DFT results

Within DFT-r2SCAN, F5 Si1 Tl1 (Imm2, #44) is found to have a mean atomic volume of 18.4 Å³ per atom.

Within DFT-r2SCAN, Ba1 Na2 O6 Si2 (P2_1, #4) is found to have a phonon cut-off frequency ν_max of 1099 1/cm, a maximum longitudinal phonon frequency at the Gamma point of 1099 1/cm, an average phonon frequency ⟨ω⟩ of 408 1/cm, a Θ_D from the first moment of the phonon DOS of 783 K, a largest gap in the vibrational density of states (VDOS) of 137 1/cm and a vibrational zero-point energy of 75.9 meV per atom.

Within DFT-HSE06, N on O's site next to a vacancy of Zn in InGaZnO4 (P2/m) (an ordered alloy) (remark: the host may rearrange around N_O–v_Zn(+1); the host may rearrange around N_O–v_Zn(0); N_O–v_Zn can rearrange into a lower defect) is found to have a metastable (+1/0) CTL above the VBM of 2.31 eV and a metastable (+1/0) CTL below the CBM of 0.67 eV.

When FePd (disordered fcc, Fm-3m) is measured, the saturation moment per atom is 1.5 μB (298 K, atomically disordered). FePd (R-3m) was studied in DFT (LDA), where its magnetic moment per atom equals 1.53 μB/atom.

Within DFT-r2SCAN, Eu1 Ge1 O8 P2 (C2/m, #12) is found to have a magnetic moment per atom of 0.58 μB/atom.

Within DFT-r2SCAN, Lu3CmS6 (P2_1/m, #11) is found to have a mean net atomic charge of Lu from Bader analysis of 2.00 e, a Bader partial charge averaged over Cm sites of 1.88 e and a mean net atomic charge of S from Bader analysis of -1.31 e.

As measured, Ge1 Mg2 O4 (Fd-3m) has a highest zone-centre phonon of 777 cm⁻¹ (powder, Raman). Ge1 Mg2 O4 (I-42m, #121) was studied in MACE-MPA-0 (machine-learned potential) (remark: without LO-TO splitting), where its highest optical phonon frequency at Γ equals 706 1/cm.

Within DFT-r2SCAN, Nb1 Pd3 Te1 (Pmmn, #59) is found to have a formation energy per atom of -0.40 eV atom⁻¹.